Laboratory data

formula & method & unit cell volume [Å³] \\
\hline
LaAl3As2H6O14 (R-3m, hexagonal axes, Z = 3, diffraction) & experiment & 707.2 \\
K2TiF6 (cubic, Fm-3m, 36 atoms per cell, high-temperature phase, formed at 300-350 C) & experiment & 575.9 \\